Task: estimate the DFT (r2SCAN) result for C2HfSc (#166).
Answer: magnetic moment per atom 0.00 μB/atom

Q: What does DFT (LDA) give for Al2InW (#139)?
A: The cell volume per atom is 16.2 A^3/atom.

Q: What does r2SCAN+U give for TlBa2YCu2O7 (P4/mmm)?
A: The principal EFG component V_zz at the Y site is -2.02 ×10²¹ V/m², the EFG asymmetry (Y) is 0.00, the principal EFG component V_zz at the Cu site is -6.21 ×10²¹ V/m², the EFG asymmetry (Cu) is 0.00, the magnitude of C_Q(Cu) is 33.0 MHz and the highest ν_NQR(Cu) is 16.5 MHz.

Q: What does DFT (r2SCAN) give for Al3AuZr3 (#63)?
A: The free-carrier plasma frequency is 3.33 eV, the √⟨v_F²⟩ is 3.86 ×10⁵ m/s, the ρ_0 × λ is 17.7 ×10⁻¹⁶ Ω m², the ħω_p,min is 2.30 eV, the maximum plasma frequency is 4.26 eV and the product of resistivity and electron mean free path along the most favourable axis is 10.9 ×10⁻¹⁶ Ω m².

Task: estimate the r2SCAN+SOC result for negative charge carriers (e⁻) in Bi2Rh (#14) (remark: The undoped crystal's own electrons and holes change the coefficient by 10 μV/K or more up to 10²⁰ per cm³ at 300 K, up to 10²⁰ at 600 K and up to 10²¹ at 900 K, and the second set's often at heavier doping and lower temperature too. Those values, of which some even have their sign reversed, hang on the overlap, and on giving electrons and holes the same relaxation time. HSE06 gives these bands no gap).
Answer: thermopower S with 1e+18 carriers/cm³ at 900 K -13 μV/K, thermopower S with 1e+19 carriers/cm³ at 900 K -14 μV/K, thermopower S with 1e+20 carriers/cm³ at 900 K -26 μV/K and thermopower S with 1e+21 carriers/cm³ at 900 K -84 μV/K

Q: What does r2SCAN+U give for Ac2BaMn2O7 (#139)?
A: The barium 5d density of states at the Fermi energy per eV per barium atom is 0.002, the manganese 3d density of states at the Fermi energy per eV per manganese atom is 0.24, the actinium 6d density of states at the Fermi energy per eV per actinium atom is 0.005, the actinium 5f density of states at the Fermi energy per eV per actinium atom is 0.003 and the oxygen 2p density of states at the Fermi energy per eV per oxygen atom is 0.064.

Task: estimate the DFT (r2SCAN) result for LaPdSn (#189).
Answer: rms displacement of La along c at 298 K 0.087 angstrom, La RMS displacement ⊥ c at 298 K 0.086 angstrom, rms displacement of Pd along c at 298 K 0.098 angstrom, Pd RMS displacement ⊥ c at 298 K 0.103 angstrom, rms displacement of Sn along c at 298 K 0.085 angstrom and Sn RMS displacement ⊥ c at 298 K 0.086 angstrom

Q: What does DFT (r2SCAN) give for CsLuO8W2 (#13)?
A: The Pugh ratio (K/G) is 1.44, the longitudinal acoustic velocity is 3.40 km/s, the transverse sound velocity is 2.04 km/s, the Debye-averaged speed of sound is 2.26 km/s, the characteristic Debye temperature Θ is 273 K and the minimum phonon thermal conductivity is 0.69 W/(m K).

Q: What does vdW-DF-cx give for NiPb2Sr (#63)?
A: The average DOS within approximately ±0.2 eV of the Fermi level is 0.612 states/eV per atom.

Q: What does AM05 give for Ag2AuIn (#123)?
A: The formation enthalpy is -0.11 eV/atom.

Measurements on HfN (Fm-3m) find a plasma energy of 7.3 eV (film, 295 K, Drude-Lorentz fit to published optical spectra).
Task: estimate the optB86b-vdW result for rocksalt hafnium nitride (+1.8% shear strain between [110] and [001]).
Answer: average DOS within approximately ±0.2 eV of the Fermi level 0.303 states/eV per atom, average Fermi velocity 10.80 10⁵ m/s, ħω_p (directional average) 9.167 eV, orientation-averaged ρλ product 6.639 10⁻¹⁶ Ω m², strain energy 1.278 meV per atom and shear stress σ_s 2.004 GPa

Task: estimate the DFT (r2SCAN) result for Ag2Al3Au5 (#15).
Answer: silver 4d density of states at the Fermi energy per eV per silver atom 0.050, gold 5d density of states at the Fermi energy per eV per gold atom 0.062 and aluminum 3p density of states at the Fermi energy per eV per aluminum atom 0.29